Simulation summary

| Compound | Space group | System | Method | Remark | Result | measured |
|---|---|---|---|---|---|---|
| half-Heusler ZrIrSb | - | under biaxial strain of -3.6% in the (001) plane | DFT-HSE06 | - | calculated band gap 1.9 eV | unstrained ZrIrSb (F-43m): optical gap 1.9 eV (diffuse reflectance) |
| ZrMo2Al4 | I4/mmm, No. 139 | - | DFT-r2SCAN | - | resistivity times mean free path along worst axis 20.5 ×10⁻¹⁶ Ω m² | - |
| K3Pr2HoS6 | C2/m, No. 12 | - | r2SCAN+rVV10 | 4f levels left out | calculated band gap 2.5 eV | - |
| Cd4ZnSe5 | R3m, No. 160 | Se antisite on the Zn site | r2SCAN+rVV10 with HSE06 band edges | - | transition level above valence band (+1/0) 0.29 eV; transition level below conduction band (+1/0) 1.28 eV; transition level above valence band (0/-1) 1.48 eV; transition level below conduction band (0/-1) 0.09 eV | - |
| BaPd6Sb4 | P-6m2 | - | DFT-r2SCAN | - | reflectance (450 nm) 39 %; reflectance (550 nm) 45 %; reflectance (633 nm) 55 %; reflectance (650 nm) 57 % | - |
| HoTl3 | Pm-3m, No. 221 | - | DFT-r2SCAN | - | colour CIELAB (L*) 89; colour CIELAB (a*) 1; colour CIELAB (b*) 6; colour CIELAB (C*) 6 | - |
| Ba2Mo3O10 | C2/m, No. 12 | - | r2SCAN+U | - | mean Bader basin volume (Ba) 22.8 Å³; mean Bader basin volume (Mo) 9.2 Å³; mean Bader basin volume (O) 13.1 Å³ | - |
| SrRh2 | P63/mmc, No. 194 | - | DFT-r2SCAN | - | resistivity times mean free path along worst axis 18.5 ×10⁻¹⁶ Ω m² | - |
| Sc5SnBi4 | I4/m | (110) surface, 19.8 Å film | DFT-HSE06 | - | work function 4.6 eV | - |
| MgInTe2 | R-3m, No. 166 | - | r2SCAN+rVV10 | - | field gradient's asymmetry (Te) 0.00 | - |
| La2GeS5 | P21/c, No. 14 | - | DFT-r2SCAN | - | highest polar longitudinal frequency 433 cm-1 | - |
| La2CuAu3Al4 | P-4m2, No. 115 | - | DFT-r2SCAN | - | field gradient Vzz (La) 6.54 ×10²¹ V/m²; field gradient's asymmetry (La) 0.08; quadrupole coupling size (La) 32.6 MHz; highest NQR line (La) 6.98 MHz; field gradient Vzz (Cu) -1.17 ×10²¹ V/m²; field gradient's asymmetry (Cu) 0.00 | - |